First-principles data

Ca2Ge (#225), Na replacing Ca (NaCa); r²SCAN with HSE06 band edges (remark: further charges may be stable); (0/-) acceptor level above the valence band 0.37 eV; (0/-) acceptor level below the conduction band 0.66 eV
melt-quenched amorphous Si0.54B0.34C0.12 (mass density 2.315 g cm⁻³); r²SCAN+rVV10 (remark: a learned potential made the glass); k_min(300 K) in the Cahill-Pohl model 1.3 W m-1 K-1; high-temperature minimum thermal conductivity (Cahill model) 1.8 W m-1 K-1; longitudinal sound velocity 8.55 km s⁻¹; transverse sound velocity 5.10 km s⁻¹
C18Br6 (Fdd2), at 4.5 GPa; evGW@r²SCAN; theoretical smallest direct gap 2.443 eV
Pt3MgY2Ge4 (#115); r²SCAN; theoretical band-gap energy (incl. SOC) 0.00 eV
Tl2SnF6 (P-3m1), holes; r²SCAN with spin–orbit coupling; Seebeck coefficient S at T = 900 K and doping concentration 1e+18 cm⁻³ 882 μV K⁻¹; Seebeck coefficient S at T = 900 K and doping concentration 1e+19 cm⁻³ 684 μV K⁻¹; Seebeck coefficient S at T = 900 K and doping concentration 1e+20 cm⁻³ 486 μV K⁻¹; Seebeck coefficient S at T = 900 K and doping concentration 1e+21 cm⁻³ 286 μV K⁻¹
AlCu2BSe4 (#82); r²SCAN; powder SHG coefficient 10.1 pm/V; d_max for E(2ω) ∥ E(ω) 13.8 pm/V; Miller coefficient 0.032 pm/V
TiMnSr3O7 (#107); r²SCAN+U; stiffness matrix element C11 294 GPa; stiffness matrix element C12 82.4 GPa; stiffness matrix element C13 87.5 GPa; stiffness matrix element C33 272 GPa; stiffness matrix element C44 84.5 GPa; stiffness matrix element C66 106 GPa
AlIrY (#189); WC; density of states within about 0.2 eV of the Fermi energy 0.710 states/eV per atom
SiAsH (#156); HSE06+D3(BJ); theoretical energy band gap 2.69 eV
Ag2W2O7 (P-1), holes; r²SCAN with spin–orbit coupling; Seebeck coefficient S at T = 300 K and doping concentration 1e+18 cm⁻³ 672 μV K⁻¹; Seebeck coefficient S at T = 300 K and doping concentration 1e+19 cm⁻³ 474 μV K⁻¹; Seebeck coefficient S at T = 300 K and doping concentration 1e+20 cm⁻³ 278 μV K⁻¹; Seebeck coefficient S at T = 300 K and doping concentration 1e+21 cm⁻³ 96 μV K⁻¹
AlCoFe7Nb3 (#156); r²SCAN (remark: not the ground state); unit-cell parameter a 4.851 angstrom; cell parameter along the c axis 7.862 angstrom
WMnCeNaO6 (#160); r²SCAN+U; net magnetic moment μ 0.00 Bohr magnetons per atom
AlGaAu2Ca (#129); r²SCAN (remark: metallic, and in good metals electrons carry most of the heat); B/G 3.51; longitudinal wave speed cL 3.68 km s⁻¹; transverse speed of sound 1.67 km s⁻¹; average sound speed v_avg 1.88 km s⁻¹; θD 206 K; glass limit of κ_lat 0.53 W m-1 K-1
Pb2TlNb5Te2 (#123); r²SCAN+rVV10; net magnetic moment μ 0.00 Bohr magnetons per atom
CuCsC2 (#123), cell parameters taken from RbCuC2; LDA+SOC (remark: without LO-TO splitting); ω_max(Γ) 1984 cm^-1; vs measured: unstrained CuCsC2 (P42/mmc): highest zone-centre phonon 1945 cm⁻¹ (powder, Raman)
Zn2BeTe3 (#156), P = 1 GPa; HSE; lowest optical phonon frequency at Γ (imaginary shown as negative) 40.89 cm^-1